Computed values

MoTe2 in Pmn21 was studied in r2SCAN+D4, where its E_f equals -0.30 eV per atom. In experiments on MoTe2 (P21/m), the formation enthalpy is -84 kJ/mol (powder, 298.15 K, quoted from O'Hare and Hope). β1-ThK2F6 was studied in PBE0, where its E_f equals -3.77 eV per atom. Zn5SbTe3Br in P1 was studied in r2SCAN+rVV10, where its E_f equals -0.45 eV per atom. InZnCdCu3 in P63mc was studied in r2SCAN, where its E_f equals -0.07 eV per atom. Within r2SCANh, YI2O6Cl in P-6m2 is found to have an E_f of -1.08 eV per atom. Pb2AlO6As in Pmn21 was studied in r2SCAN, where its E_f equals -1.82 eV per atom. Within r2SCAN+rVV10, SbTe3 in R-3m is found to have an E_f of -0.06 eV per atom. Pt2LaSrSb2 in P63/mmc was studied in r2SCAN, where its E_f equals -1.21 eV per atom. Within r2SCAN+rVV10, AlTlF4 in C2/c is found to have an E_f of -3.29 eV per atom. PdCu2I4 in I4/m was studied in r2SCAN+rVV10, where its E_f equals -0.17 eV per atom. Within r2SCAN+rVV10, RbPdTlAs2 in Cmcm is found to have an E_f of -0.38 eV per atom. BeLiAs in P4/nmm was studied in HSEsol, where its E_f equals -0.59 eV per atom. Within r2SCAN+rVV10, Au2RbCs4Cl3 in Amm2 is found to have an E_f of -1.51 eV per atom. ScGa3O3N2 in P63/mmc was studied in HSE06, where its E_f equals -1.78 eV per atom. Within r2SCAN, KB2H7 in Pbca is found to have an E_f of -0.28 eV per atom. Within PBEsol, NaSrAu4 in P6/mmm is found to have an E_f of -0.41 eV per atom. Within rev-vdW-DF2, Lu2SbSe3I3 in Cm is found to have an E_f of -1.14 eV per atom. Within r2SCAN, CuNb4Ti in P4/nmm is found to have an E_f of -0.03 eV per atom. Y4CaCdSe8 in F-43m was studied in PBEsol, where its E_f equals -1.69 eV per atom. CaKBr2Cl in Cmcm was studied in r2SCAN+rVV10, where its E_f equals -2.36 eV per atom. Within PBEsol, K4(CO3)(O2) in P-1 is found to have an E_f of -1.52 eV per atom. Within PBEsol, Cs2PtC2 in P-3m1 is found to have an E_f of -0.09 eV per atom. Within PBE, TiHf4N4Cl in P-3m1 is found to have an E_f of -1.58 eV per atom. cubic Laves phase Zn2Hf was studied in PW91, where its E_f equals -0.20 eV per atom. In2CuNi3 in P-6m2 was studied in optB86b-vdW, where its E_f equals -0.04 eV per atom. AgO in Pm-3m was studied in PBE, where its E_f equals 0.17 eV per atom. Measurements on Ag2O2 (P21/c) find a formation enthalpy of -24.3 kJ/mol (single crystal, 298 K). Ga3IrSeS2 in Cm was studied in r2SCAN+rVV10, where its E_f equals -0.70 eV per atom. Within PBEsol, Ti2NbTaN4 in Cmmm is found to have an E_f of -1.54 eV per atom. Within r2SCAN, Bi4Zn3Y2 in P63/mmc is found to have an E_f of -0.39 eV per atom. Within r2SCAN+rVV10, Cu5Cs2Se4 in Cmcm is found to have an E_f of -0.59 eV per atom. K2MoSe4 in Pnma was studied in r2SCAN+rVV10, where its E_f equals -0.94 eV per atom. Ag3PO4 in P-4b2 was studied in r2SCAN, where its E_f equals -1.21 eV per atom. In the lab, Ag3PO4 (cubic, P-43n) shows a formation enthalpy of -990 kJ/mol (298 K).